[r²SCAN+rVV10] NaScI3 (P6322): heat of formation = -1.33 eV atom⁻¹
[DFT-PBE] Rh5Te (P4/nmm, no. 129): heat of formation = -0.08 eV atom⁻¹
[r²SCAN+rVV10] CsTaB2O6 (Pmn21): heat of formation = -2.82 eV atom⁻¹
[DFT-r2SCAN] KNa2S (P-3m1, no. 164): heat of formation = -0.88 eV atom⁻¹
[DFT-r2SCAN] Al5DyNiPt3 (P3m1, no. 156): heat of formation = -0.91 eV atom⁻¹
[r²SCAN+rVV10] zinc-blende InAs (F-43m): heat of formation = -0.36 eV atom⁻¹; vs experiment: formation enthalpy -0.299 eV/atom (ZnS type, 298 K)
[DFT-r2SCAN] IRb (F-43m, no. 216): heat of formation = -1.59 eV atom⁻¹; vs experiment: IRb (Fm-3m): formation enthalpy -79 kcal/mol (298 K)
[DFT-PBE] BP2W3 (Amm2, no. 38): heat of formation = -0.34 eV atom⁻¹
[r²SCAN+rVV10] CdK4Pb2Zn (C2/m, no. 12): heat of formation = -0.22 eV atom⁻¹
[DFT-r2SCAN] Ba4O12Sn2WZn (P4/mmm, no. 123): heat of formation = -2.54 eV atom⁻¹
[DFT-r2SCAN] Gd5Sn3 (P63/mcm): heat of formation = -0.82 eV atom⁻¹
[HSE06+D3] chalcopyrite AgInSe2: heat of formation = -0.48 eV atom⁻¹; vs experiment: formation enthalpy -241.8 kJ/mol, or -0.6265 eV/atom
[DFT-r2SCAN] BeCoLaSi2 (I-4m2, no. 119): heat of formation = -0.53 eV atom⁻¹
[DFT-r2SCAN] Na2O15W5 (I4mm, no. 107), treated as non-magnetic: heat of formation = -2.24 eV atom⁻¹
[r²SCAN+rVV10] Sr3Bi2 (P-3m1): heat of formation = -1.09 eV atom⁻¹
[r²SCAN+U] F6MgV2 (P21, no. 4): heat of formation = -3.24 eV atom⁻¹
[DFT-PBE] ClH3Na4 (Pm-3m, no. 221): heat of formation = -0.54 eV atom⁻¹
[r²SCAN+U] CrCmO3 (R-3c, no. 167): heat of formation = -3.05 eV atom⁻¹
[r²SCAN+U+rVV10] Br2Mn (P-3m1, no. 164): heat of formation = -1.26 eV atom⁻¹; vs experiment: formation enthalpy -1.333 eV/atom
[DFT-r2SCAN] Sc4NiC2O (Pmma), no spin: heat of formation = -1.26 eV atom⁻¹
[r²SCAN+rVV10] FeNi2Pt (I4/mmm, no. 139): heat of formation = -0.19 eV atom⁻¹
[r²SCAN+rVV10] K2RhTe2 (Immm, no. 71): heat of formation = -0.76 eV atom⁻¹
[DFT-r2SCAN] AcMgO6RaTa (R-3m, no. 166): heat of formation = -3.34 eV atom⁻¹
[DFT-PBE] Cl2Sr (Pnma, no. 62): heat of formation = -2.54 eV atom⁻¹; vs experiment: Cl2Sr (Fm-3m): formation enthalpy -828.7 kJ/mol (298 K, experimental value from the JANAF tables)